Simulation summary

WMo<sub>3</sub> (space group P2/m) by r2SCAN → lowest optical phonon at the zone centre (negative if imaginary) 138.7 cm⁻¹
K2PdI2Br4 (space group Imm2) by r2SCAN → energy of formation -1.02 eV/atom
(0001) Y<sub>5</sub>In<sub>3</sub> surface (space group P6<sub>3</sub>/mcm) by PBE → surface energy 0.94 J/m2
CaWO<sub>4</sub> (space group Cmcm) by r2SCAN → bulk modulus 44 GPa; vs experiment: CaWO4 (scheelite, I41/a): bulk modulus 77 GPa (powder, high-pressure X-ray diffraction)
NaNCO (space group R3m) by PBEsol → lowest optical phonon at the zone centre (negative if imaginary) 115.1 cm⁻¹
Ir5Cu2SiB2 (space group P4/mbm) by a learned potential, quasi-harmonic to first order, on a structure that the potential relaxed and DFT didn't → thermal expansion along c at 300 K by a learned potential 7.5 10⁻⁶/K
LaNi<sub>5</sub>Sn (space group P6<sub>3</sub>/mmc) by r2SCAN → volume 14.8 Å³/atom
Li<sub>5</sub>Sn (space group Cmcm) by the RPA on formation and cohesion (on r²SCAN's orbitals) (remark: from white Sn) → formation energy by the RPA -0.33 eV per atom
LiMg2Sn (space group I4/mmm) by r2SCAN → share of sunlight that a flat surface absorbs 39 %, plasmonic quality −ε1/ε2 at 250 nm 2.17, reflectance at 250 nm 75 %, transmittance of daylight through a film 10 nm thick 13 %
Heusler TiNi<sub>2</sub>Sn, at p = 8 GPa by LDA → volume 12.8 Å³/atom; vs experiment: TiNi2Sn (Fm-3m) at ambient pressure: volume 14.11 Å³/atom (diffraction)
Li<sub>3</sub>La (space group Pm-3m) by PET-OMAD-S (machine-learned potential) → energy of formation 0.35 eV/atom
SnGeSi<sub>4</sub> (space group I-4m2), +4.5% (001) biaxial strain by PBEsol → lowest optical phonon at the zone centre (negative if imaginary) 77.71 cm⁻¹
ZrTiAs (space group I4/mmm) by linear response in PBEsol → electron-phonon coupling λ 0.22
MnMoO<sub>4</sub> (space group I-4) by r²SCAN+U+rVV10 → calculated band gap 3.44 eV
L12 NbZn<sub>3</sub> by PET-OMAD-S (machine-learned potential) → volume 14.6 Å³/atom; vs experiment: volume 15.22 Å³/atom (diffraction)
Ti2TaRe (space group I4/mmm) by r2SCAN → density 11.93 g/cm³, cohesive energy 6.33 eV/atom, states at Fermi level 1.32 per eV per atom